Simulation summary

[Boltzmann equation in the hybrid HSE06] ZnMnGa4S8 (P-4) (remark: without scattering by spins): anisotropy factor κ_lat(max)/κ_lat(min) at T = 300 K from the BTE with the HSE06 hybrid functional = 1.41, lattice thermal conductivity along the least conductive direction at 300 K (BTE, HSE06) = 10.49 W/mK, Tr(κph)/3 at 300 K at the HSE06 level = 11.9 W/mK
[Boltzmann equation in the hybrid HSE06] Sr2Ru3O8 (C2/m) (remark: without scattering by spins): anisotropy factor κ_lat(max)/κ_lat(min) at T = 300 K from the BTE with the HSE06 hybrid functional = 1.58, lattice thermal conductivity along the least conductive direction at 300 K (BTE, HSE06) = 5.81 W/mK, Tr(κph)/3 at 300 K at the HSE06 level = 7.8 W/mK
[Boltzmann equation in the hybrid HSE06] hafnon (hafnium silicate): anisotropy factor κ_lat(max)/κ_lat(min) at T = 300 K from the BTE with the HSE06 hybrid functional = 1.18, lattice thermal conductivity along the least conductive direction at 300 K (BTE, HSE06) = 18.85 W/mK, mean phonon Γ/ω (HSE06, 300 K) = 1.0 %, Tr(κph)/3 at 300 K at the HSE06 level = 19.97 W/mK [expt.: thermal conductivity 13.3 W/(m K) (polycrystal, 97.6% dense, 303 K, laser flash and hot disk)]